First-principles data

According to r2SCAN+D3(BJ), As4S3O (space group P1) has a distance from S to its farthest first-shell neighbor of 2.323 Å.

According to r2SCAN with HSE06 band edges, Auᵢ in disilicon dinitride oxide (space group No. 36) has an unpaired electron number in the q = +2 state of 1, an unpaired electron number in the q = +1 state of 0.00, an unpaired electron number in the q = 0 state of 1 and an unpaired electron number in the q = -1 state of 0.00.

According to r2SCAN, CuMg(SeO4)2 (space group P21/c) has an electron density-of-states effective mass of 12 m0, a Nc at 300 K of 9.9e+20 cm⁻³, an energy separation to the next conduction band of the same spin of 1.94 eV, a valence-band hole effective mass of 5.5 m0, a hole density-of-states effective mass of 4.8 m0 and a NV (300 K) of 2.6e+20 cm⁻³.

According to r2SCAN, AuCa₃Si₂ (space group No. 14) has a ρλ product along the least favorable axis of 157 ×10⁻¹⁶ Ω m².

According to BLYP, ScLiNaSbS₄ (space group No. 10) (remark: doubtful) has an electron effective mass m* of 0.51 m0.

According to r2SCAN, ZnFe₄Hf₅ (space group No. 123) has a stiffness matrix element C11 of 253 GPa, a stiffness matrix element C12 of 84.0 GPa, a stiffness matrix element C13 of 87.3 GPa, a stiffness matrix element C33 of 245 GPa, a stiffness matrix element C44 of 63.3 GPa and a stiffness matrix element C66 of 66.8 GPa.

According to r2SCAN+rVV10, C16H14MnN3O4 (space group P-1) has a m*h,a of 4.8 m0.

According to r2SCAN+rVV10, TlAgTcBr6 (space group P312) has an electron density-of-states effective mass of 5.8 m0, a Nc at 300 K of 3.5e+20 cm⁻³, an energy separation to the next conduction band of the same spin of 0.01 eV, a valence-band hole effective mass of 1.4 m0, a hole density-of-states effective mass of 1.9 m0 and a NV (300 K) of 6.4e+19 cm⁻³.

At the r2SCAN + spin-orbit coupling level, AlMgIO₆ (space group No. 163) shows a spin-splitting energy ΔE (VB) of 0.00 meV, a spin-splitting parameter α of the valence band of 0.00 eV Å, a spin-orbit-induced spin splitting in the conduction band of 0.00 meV and a linear spin-splitting coefficient of the conduction band of 0.00 eV Å.

According to r2SCAN+rVV10 with HSE06 band edges, Vac_Cs in Nb₂Cs₅S₄Cl₉ (space group No. 71) (Wyckoff position 2a at (0, 0, 0), chemical potentials most favourable to the defect) (remark: further charges may be stable) has a defect formation energy of the 0 charge state for EF at the valence band edge of 0.35 eV and a defect formation energy of the -1 charge state for EF at the valence band edge of 1.31 eV.

According to DD-RSH-CAM, Li_Zn in ZnCdO₂ (space group No. 33) has an E(+/0) - E_VBM of 0.97 eV, an E_CBM - E(+/0) of 1.49 eV, an E(0/-) - E_VBM of 1.14 eV and an E_CBM - E(0/-) of 1.31 eV.

According to r2SCAN, CrBa₂N₃ (space group No. 2) has an EFG Vzz (Cr) of 4.63 ×10²¹ V/m², an electric field gradient asymmetry η at the chromium nucleus of 0.98, a magnitude of the Cr quadrupole coupling constant of 16.8 MHz and a highest NQR transition frequency for Cr of 9.65 MHz.

At the r2SCAN+U shifted to the HSE06 gap level, CeLi₂NaCl₆ (space group No. 146) shows a static index of refraction (electronic only) of 1.63, an electronic contribution to the dielectric constant of 2.65, a real refractive index (589 nm) of 1.64, a static electronic birefringence of 0.009, a refractive-index anisotropy at 589 nm of 0.010 and an Abbe no. of 60.

At the HISS level, MnP-type palladium monosilicide shows a theoretical VBM–CBM gap of 0.00 eV. When PdSi (Pnma) is measured, the band gap is 0 eV (B31, a metal, no gap).

According to DD-RSH-CAM, Vac_F in C₃₂H₂₂F₁₀N₂O₆ (space group No. 2) (crystallographic site 2i, (x, y, z) = (0.4, 0.01, 0.69)) has an E(+/0) - E_VBM of 1.72 eV, an E_CBM - E(+/0) of 3.59 eV, an E(0/-) - E_VBM of 3.29 eV and an E_CBM - E(0/-) of 2.02 eV.

According to r2SCAN+rVV10, ThIn₃Cl₇ (space group No. 8) has an average In Bader charge of 0.81 e, an average Th Bader charge of 2.61 e and an average Cl Bader charge of -0.72 e.

According to r2SCAN+rVV10, Y₂LiNaCl₈ (space group No. 65) has an Y 4d orbital occupancy per atom of 1.6, a Cl 3p orbital occupancy per atom of 5.5 and a centre of gravity of the occupied Cl 3p states with respect to the top of the valence band of -1.44 eV.

According to r2SCAN+rVV10 with HSE06 band edges, Al_Zn in zinc tin antimonide (space group No. 122) (optimal growth conditions for forming the defect) has a defect formation energy of the +1 charge state for EF at the valence band edge of 0.06 eV and a defect formation energy of the 0 charge state for EF at the valence band edge of 0.63 eV.

At the r2SCAN level, Ac₃YP₂N₆ (space group No. 164) shows a NN P–N separation of 1.68 Å, a NN Y–N separation of 2.30 Å and a NN Ac–N separation of 2.70 Å.

At the HSE06 level, Ba4AgAuO6 (space group Cmcm) (at 15 GPa) shows a theoretical VBM–CBM gap of 2.77 eV.

At the r2SCAN level, Rh₂CaB₂ (space group No. 139) shows an intraband plasma frequency of 1.94 eV, a root mean square (RMS) electron velocity on the Fermi surface of 5.28 ×10⁵ m/s, a ρ0λ product of 72.6 ×10⁻¹⁶ Ω m², a minimum plasma energy ħω_p of 1.61 eV, a largest intraband plasma frequency of 2.08 eV and a ρλ product along the best axis of 65.7 ×10⁻¹⁶ Ω m².

At the r2SCAN+rVV10 level, Sn3Se3S (space group P21/m) shows an EFG Vzz (S) of 3.83 ×10²¹ V/m², an electric field gradient asymmetry η at the sulfur nucleus of 0.11, a magnitude of the S quadrupole coupling constant of 6.42 MHz and a highest NQR transition frequency for S of 3.22 MHz.

According to r2SCAN, GaIn₅Ag₂Rb₂Cs₂Te₁₂ (space group No. 15) has a formation enthalpy of -0.74 eV atom⁻¹.

According to r2SCAN, Y3Pd2PtSn3 (space group P-62m) has a Sn 5s orbital occupancy per atom of 1.3, an occupied Sn 5s band centre relative to EF of -7.90 eV, a Sn 5p orbital occupancy per atom of 2.9 and an occupied Sn 5p band centre relative to EF of -2.97 eV.

At the HSE06 level, SiSe2 (space group P6322) (remark: without LO-TO splitting) shows a top zone-centre optical mode of 457 cm-1. When SiSe2 (bulk chain structure of edge-sharing tetrahedra, Ibam) is measured, the highest zone-centre phonon is 515 cm⁻¹ (Raman).

According to r2SCAN+U+rVV10, cobalt(II) tetrachloroaluminate (space group No. 15) has an average on-site plus induced spin moment μs per Co of 3 μ_B.

According to HSEsol+SOC, the (100) surface of Ca2BiF (space group P4/nmm) (11.6 Å film) has a theoretical VBM–CBM gap of 0.84 eV.

According to r2SCAN, Mg₂Li₂Si₄O₁₁ (space group No. 2) has a bulk modulus B of 82 GPa.

At the r2SCAN level, NbTi₂KN₄ (space group No. 11) shows a shear modulus of 114 GPa and an E of 284 GPa.

According to r2SCAN + spin-orbit coupling, RhNbSi (space group No. 62) (remark: The undoped crystal's own electrons and holes change the coefficient by 10 μV/K or more up to 10²¹ per cm³ at 300 K, up to 10²¹ at 600 K and up to 10²¹ at 900 K, and the second set's often at heavier doping and lower temperature too. Those values hang on the overlap, and on giving electrons and holes the same relaxation time. HSE06 gives these bands no gap) has a ni(300 K) of 5.8e+20 cm⁻³, a ni(600 K) of 7.2e+20 cm⁻³ and a ni(900 K) of 9.9e+20 cm⁻³.

At the r2SCAN+rVV10 with HSE06 band edges level, Fe_Sn in 2H-tin disulfide (remark: further charges may be stable) shows an unpaired electron number in the q = +4 state of 2, an unpaired electron number in the q = 0 state of 2 and an unpaired electron number in the q = -1 state of 1.

At the r2SCAN level, Al₄PtIrBa₂ (space group No. 38) shows a Fermi-level DOS including spin-orbit effects of 0.54 per eV per atom.